1. Li2RuCuAs2 (P-4m2), no spin: r2SCAN+rVV10 volume per atom 15.3 A^3/atom
2. WMoCuAl<sub>5</sub> (P4/mmm, no. 123): PET-OMat-S (machine-learned potential) volume per atom 14.8 A^3/atom
3. Cs2Ge2O3 (Pnma): r2SCAN volume per atom 23.6 A^3/atom
4. Rb2Ag2GeS4 (C2/c): r2SCAN volume per atom 26.7 A^3/atom [observed: volume = 26.06 Å³/atom (296 K, diffraction)]
5. cubic potassium tantalate, at 4 GPa: PET-OMAD-S (machine-learned potential) volume per atom 12.4 A^3/atom [observed: KTaO3 (Pm-3m) at ambient pressure: volume = 12.69 Å³/atom (298 K, diffraction)]
6. Fe6PtGa (P4/mmm): r2SCAN volume per atom 12.7 A^3/atom
7. CdHgS<sub>2</sub> (P-4m2, no. 115): PBEsol volume per atom 25.2 A^3/atom
8. cadmium telluride (CdTe) (Cmc2<sub>1</sub>, no. 36): Stillinger-Weber (force field) volume per atom 34.0 A^3/atom [observed: CdTe (F-43m): volume = 34.01 Å³/atom (diffraction)]
9. NaTaN<sub>2</sub> (R-3m, no. 166): PBE volume per atom 12.1 A^3/atom
10. zinc-blende boron phosphide, +1% axial strain in the [111] direction: GFN1-xTB (tight binding) volume per atom 12.1 A^3/atom [observed: unstrained BP (F-43m): volume = 11.68 Å³/atom (diffraction)]
11. K3OI (Pm-3m), at 6 GPa: PBEsol+D3(BJ) volume per atom 23.2 A^3/atom [observed: K3OI (Pm-3m) at ambient pressure: volume = 29.49 Å³/atom (diffraction)]
12. DyPdSn (Pnma): PBE volume per atom 22.3 A^3/atom [observed: volume = 21.63 Å³/atom (diffraction)]
13. copper selenophosphate (Cu<sub>3</sub>PSe<sub>4</sub>) (Pmn2<sub>1</sub>, no. 31): r2SCAN volume per atom 20.4 A^3/atom [observed: volume = 20.45 Å³/atom (diffraction)]
14. Li<sub>2</sub>MgHgSb<sub>2</sub> (P-4m2, no. 115): r2SCAN+rVV10 volume per atom 24.3 A^3/atom
15. Nb<sub>6</sub>GaTe (Pm-3, no. 200): r2SCAN volume per atom 17.8 A^3/atom
16. RbIBrCl (P2<sub>1</sub>/m, no. 11): r2SCAN+rVV10 volume per atom 36.4 A^3/atom
17. CsBa<sub>2</sub>AsH<sub>2</sub> (P-3m1, no. 164): r2SCAN+D3 volume per atom 32.0 A^3/atom
18. Ta<sub>2</sub>Ag (P-3m1, no. 164): PBEsol volume per atom 17.5 A^3/atom
19. EuIBr (Pnma, no. 62): PBE volume per atom 33.3 A^3/atom [observed: volume = 32.41 Å³/atom (293 K, diffraction)]
20. Fr<sub>2</sub>NaAsI<sub>6</sub> (Fm-3m, no. 225): r2SCAN volume per atom 43.8 A^3/atom
21. WMoSe<sub>4</sub> (P-6m2, no. 187): GFN1-xTB (tight binding) volume per atom 19.4 A^3/atom
22. ZnMg<sub>2</sub>N<sub>2</sub> (P-3m1, no. 164): PET-OMat-S (machine-learned potential) volume per atom 11.6 A^3/atom
23. fluorite-type SnO2 (Fm-3m): TPSS volume per atom 11.0 A^3/atom [observed: SnO2 (P42/mnm): volume = 11.91 Å³/atom (diffraction)]
24. In<sub>4</sub>GeO<sub>8</sub> (C2/m, no. 12): PBEsol volume per atom 13.3 A^3/atom